How well do first-principles methods describe zinc-blende GaAs?

Bulk modulus. Calculations give 75.27 GPa with r2SCAN+D4, 74.48 GPa with DFT-LDA, 72.4 GPa with DFT (r2SCAN), 79.1 GPa with r2SCAN0, 69.35 GPa with DFT (PBEsol), 73.5 GPa with Tersoff (force field), 58.1 GPa with rVV10, 72.4 GPa with SCAN, 45 GPa with vdW-DF2, 72.4 GPa with hybrid DFT (HSE06), 64.61 GPa with MACE-MPA-0 (machine-learned potential), 73.6 GPa with PBE0, 60.97 GPa with DFT (PBE) and 75 GPa with r2SCAN+rVV10. In the lab it is 75.5 GPa (300 K, adiabatic) and 75.3 GPa (zincblende).

Electron mobility at 300 K. Calculations give 9124 cm²/(V s) with PBEsol on HSE06 bands + spin-orbit coupling. Experiment gives 8500 cm²/(V s) (cubic, 300 K).

Electronic dielectric constant. Calculations give 11.67 with r2SCAN, on the structure from r2SCAN, 10.84 with HSEsol, 10.76 with r2SCANh, 14 with DFT-LDA, 11.4 with r2SCAN, on the r2SCAN+D4 structure, 10.8 with hybrid DFT (HSE06), 11.63 with DFT (r2SCAN), 10.71 with HSE06, on the structure from r2SCAN+rVV10, 10.7 with PBE0, 10.5 with HSE06+D3, 14.3 with DFT (PBEsol), 11.4 with r2SCAN+D3, 14 with PBE+D3 and 10.6 with HSE06, on the structure from HSEsol. Measurements give 10.9 (used at 9-11 um), 10.86 (zincblende, oscillator fit to infrared data) and 10.89 (listed as refractive index squared).

Volume. Calculations give 22.45 Å³/atom with PET-MAD-S 1.6+D3(BJ) (machine-learned potential), 22.69 Å³/atom with DFT (PBEsol), 22.21 Å³/atom with DFT-LDA, 23.76 Å³/atom with DFT (PBE), 23.38 Å³/atom with vdW-DF-C09, 23.07 Å³/atom with r2SCAN-L, 26.04 Å³/atom with vdW-DF2, 22.6 Å³/atom with r2SCANh, 22.75 Å³/atom with DFT (r2SCAN), 22.81 Å³/atom with PBEsol, at 300 K with vibrations, on the crystal relaxed again in that, 22.71 Å³/atom with bond-order (force field), 22.38 Å³/atom with CHGNet 0.3.0+D3(BJ) (machine-learned potential), 22.94 Å³/atom with SevenNet-l3i5+D3(BJ) (machine-learned potential) and 22.86 Å³/atom with PBE0. Experiment gives 22.59 Å³/atom (diffraction).

Heat capacity at 300 K. Calculations give 46.88 J/(K mol GaAs) with PET-OMAD-S (machine-learned potential), 46.6 J/(K mol GaAs) with r2SCAN, quasi-harmonic to first order, at constant pressure, with the electrons' part, if any, 46.7 J/(K mol GaAs) with DFT (PBEsol), 46.8 J/(K mol GaAs) with PBEsol, quasi-harmonic to first order, at constant pressure, with the electrons' part, if any and 46.58 J/(K mol GaAs) with DFT (r2SCAN). Measurements give 50.6 J/(mol K) (heat capacity, zincblende, 300 K) and 46.2 J/(mol K) (heat capacity, 298.15 K, evaluated compilation).

Cohesive energy. Calculations give 3.15 eV/atom with the RPA on formation and cohesion (on PBEsol's orbitals), 3.391 eV/atom with AFQMC, 3.4 eV/atom with AFQMC, on the r2SCAN structure, 3.31 eV/atom with DFT (r2SCAN), 3.36 eV/atom with diffusion Monte Carlo, on the r2SCAN structure, 3.15 eV/atom with DFT (PBE), 3.49 eV/atom with r2SCAN+rVV10, 3.35 eV/atom with diffusion Monte Carlo on cohesion (with LDA's fixed nodes), 3.39 eV/atom with AFQMC on cohesion (with the RPA's size correction) and 3.21 eV/atom with RPA, on the r2SCAN structure. Experiment gives 3.34 eV per atom (with the zero-point energy taken out) and 3.26 eV per atom.